With r²SCAN + SOC, we obtain for holes in LaY7O12 (space group I212121) a S at carrier concentration 1e+18 cm⁻³ and T = 900 K of 771 μV/K, a S at carrier concentration 1e+19 cm⁻³ and T = 900 K of 573 μV/K, a S at carrier concentration 1e+20 cm⁻³ and T = 900 K of 375 μV/K and a S at carrier concentration 1e+21 cm⁻³ and T = 900 K of 180 μV/K. With DFT-r2SCAN, we obtain for ScHf$_{5}$P$_{6}$ (space group C2/m, no. 12) an absorption cross section per unit volume of a small sphere in water from 400 to 700 nm of 20 μm²/μm³ and an absorption cross section per unit volume of a small sphere in water from 700 to 1350 nm of 10 μm²/μm³. Calculations on the (1 0 0) SrGaH$_{5}$ surface (space group Pnma, no. 62) (top layer 3 H, then Ga, 2 H, Sr, Sr, 2 H, Ga, H, 2 H and 3 H, from the bulk band edges) with DFT-HSE06 yield a surface EA of 1.94 eV. Calculations on cubic InP (110) with an orthorhombic K$_{2}$PtS$_{2}$ (011) overlayer with r²SCAN+rVV10 with HSE06 band edges yield a valence band discontinuity ΔE$_{v}$ (positive if higher in K$_{2}$PtS$_{2}$) of 0.67 eV and a conduction band discontinuity ΔE$_{c}$ (positive if higher in K$_{2}$PtS$_{2}$) of 1.69 eV. With DFT-r2SCAN, we obtain for YBiO$_{3}$ (space group Pnma, no. 62) an electron Fröhlich parameter α$_{e}$ of 2.36, a polaron binding energy E$_{pol}$ (electron) of 140 meV, an electron polaron effective mass of 1.4 m_0, a hole Fröhlich parameter α$_{h}$ of 3.12, a polaronic binding energy of a hole of 187 meV and a polaron-renormalised hole mass of 2.9 m_0. Calculations on MgInAlO$_{4}$ (space group P4$_{1}$22, no. 91) (at 300 kelvin) with DFT-r2SCAN yield a κ$_{L}$ ∥ a (within one 100 nm grain) of 9.0 W m⁻¹ K⁻¹, an intragranular κ$_{lat}$ along the b axis (grain size 100 nm) of 9.0 W m⁻¹ K⁻¹ and a single-grain lattice thermal conductivity κ$_{l}$ (c axis, 100 nm grain) of 9.6 W m⁻¹ K⁻¹. Calculations on Nb2Fe3Ru (space group R-3m) with DFT-r2SCAN yield an average partial charge on niobium by Bader partitioning of 0.93 e, an average partial charge on iron by Bader partitioning of -0.20 e and an average partial charge on ruthenium by Bader partitioning of -1.26 e. Calculations on HgAs$_{2}$O$_{6}$ (space group P-31m, no. 162) with DFT-r2SCAN (remark: without LO-TO splitting) yield a highest-frequency Γ mode without LO–TO splitting of 736 1/cm. Calculations on La8Ru2Rh3 (space group C2/m) with DFT-r2SCAN yield an EFG tensor eigenvalue V$_{zz}$ for Ru of -4.93 ×10²¹ V/m², a ruthenium electric field gradient (EFG) asymmetry parameter of 0.14, an unsigned quadrupole coupling constant (QCC) of Ru of 54.8 MHz and a max. NQR freq. (Ru) of 16.4 MHz. With DFT-r2SCAN, we obtain for Cu2O (space group Pn-3m) a high-frequency relative permittivity of 8.31, an ionic dielectric constant ε$_{ion}$ of 0.86, a refractive index of 2.88, a n$_{max}$ − n$_{min}$ of 0.000, a sub-bandgap reflectance of 0.235 and a clamped-ion polarisability of 6.48 Å³ per formula unit. Experiment gives it an electronic permittivity of 6.46 and a refractive index of 2.848 (cuprite, single crystal, at 589 nm). With DFT-r2SCAN, we obtain for Mg$_{8}$Ni$_{2}$Rh (space group C2/m, no. 12) a Ni 3d partial density of states at the Fermi level per eV per Ni atom of 0.48 and a Rh 4d partial density of states at the Fermi level per eV per Rh atom of 0.47. With r²SCAN+rVV10 with HSE06 band edges, we obtain for Fdd2 Y3Ge5(011) on Cmc21 SrBi2Ta2O9(100) (remark: this method failed a lab check: a barrier's change between two metals on one substrate) a Schottky barrier to the conduction band of 0.22 eV and a Schottky barrier to the valence band of 3.51 eV. With r²SCAN+rVV10, we obtain for TlGaOSe (space group Pca2$_{1}$, no. 29) an average partial charge on thallium by Bader partitioning of 0.48 e, an average partial charge on gallium by Bader partitioning of 1.68 e, an average partial charge on oxygen by Bader partitioning of -1.32 e and an average partial charge on selenium by Bader partitioning of -0.84 e. With DFT-r2SCAN, we obtain for 2H-LiTaS$_{2}$ an average partial charge on lithium by Bader partitioning of 0.89 e, an average partial charge on tantalum by Bader partitioning of 1.60 e and an average partial charge on sulfur by Bader partitioning of -1.25 e. Calculations on Ca3Mn2Si3O12 (space group I41/a) (at 600 K) with r²SCAN+U yield a phononic part of the thermal conductivity for heat flow along the crystallographic a axis of 2.2 W m⁻¹ K⁻¹, a b-direction phonon thermal conductivity k$_{ph}$ of 2.2 W m⁻¹ K⁻¹ and a lattice thermal conductivity along [001] of 2.1 W m⁻¹ K⁻¹. Calculations on Ba$_{2}$Mg$_{15}$In$_{2}$ (space group R-3m, no. 166) with DFT-r2SCAN yield a Ba 5d partial density of states at the Fermi level per eV per Ba atom of 0.75, an In 5s partial density of states at the Fermi level per eV per In atom of 0.020 and an In 5p partial density of states at the Fermi level per eV per In atom of 0.29.